With G0W0 from HSE06, we obtain for PdF2-type cobaltous fluoride (start: HSE06) a G0W0 quasiparticle band gap with an HSE06 starting point of 7.33 eV, a minimum spin-conserving direct band gap (HSE06+G0W0) of 7.33 eV, a CBM exchange splitting (G0W0, HSE06 starting point) of 0.00 eV and a valence band edge spin splitting (HSE06+G0W0) of 0.00 eV. Calculations on HgSnF6 (space group R-3) with r2SCAN meta-GGA yield a total magnetic moment per atom of 0.00 μB per atom. Calculations on Heusler MgNi2In (space group Fm-3m) with r2SCAN with the coupling to phonons yield a γ (r2SCAN) of 6.49 mJ/(mol K²). With r2SCAN meta-GGA, we obtain for α-ZrSi (space group Pnma) a ΔE_f of -0.98 eV atom⁻¹. Experiment gives ZrSi (Pnma) a formation enthalpy of -35 kcal/mol, or -0.759 eV/atom (B27 orthorhombic). With r2SCAN meta-GGA, we obtain for CaEr₄Sn₄Te₁₁ (space group P-1) (remark: 4f moments left out) a total magnetic moment per atom of 0.00 μB per atom. With r2SCAN+rVV10, we obtain for strontium monouranate (space group R-3m) a crystal density of 7.94 g/cm^3 and a cohesive energy of the solid of 6.72 eV atom⁻¹. With WC+SOC, we obtain for scandium(III) nitride (space group Fm-3m) (on the lattice of LuN) (remark: doubtful: the gap is so narrow that the bands may be crossed or inverted) a calculated lowest direct band-gap energy E_dir of 1.017 eV. In the lab, unstrained ScN (rock-salt, Fm-3m) shows a smallest direct gap of 2.1 eV. With r2SCAN+U, we obtain for MoOF₂ (space group Cc) a crystal density of 4.70 g/cm^3 and a formation energy ΔE_cp relative to the most competing phases of 41 meV per atom. Calculations on Zn2SeTe (space group P3m1) with DFT (PBEsol) yield a calculated lowest direct band-gap energy E_dir of 0.472 eV. Experiment gives ZnSe0.5Te0.5 (alloy, F-43m) a band gap of 2.3 eV. With DFT (PBE), we obtain for C15 YPt₂ a V/N of 18.9 Å^3/atom. When YPt2 (Fd-3m) is measured, the volume is 18.12 Å³/atom (diffraction). Calculations on PO₂Cl₃ (space group P2₁) with r2SCAN+D4 yield a crystal density of 2.21 g/cm^3 and a formation energy ΔE_cp relative to the most competing phases of 177 meV per atom. Calculations on Cs3Sn2Br7 (space group I4/mmm) with r2SCAN+rVV10 yield a calculated energy band gap of 1.01 eV. With DFT (PBE), we obtain for Hf₂ZrTaO₈ (space group Pmm2) a V/N of 11.2 Å^3/atom. With r2SCAN+rVV10, we obtain for AgCrS2 (space group R3m) a crystal density of 5.15 g/cm^3, a formation energy ΔE_cp relative to the most competing phases of -30 meV per atom and a cohesive energy of the solid of 4.00 eV atom⁻¹. With r2SCAN+rVV10, we obtain for tetragonal CsPb₂Cl₅ a total magnetic moment per atom of 0.00 μB per atom. With r2SCAN meta-GGA, we obtain for α-magnesium dihydride (+2.25% shear strain between [001] and [100]) a total energy per atom referenced to zero strain of 0.652 meV per atom and a shear stress σ_s of 0.927 GPa.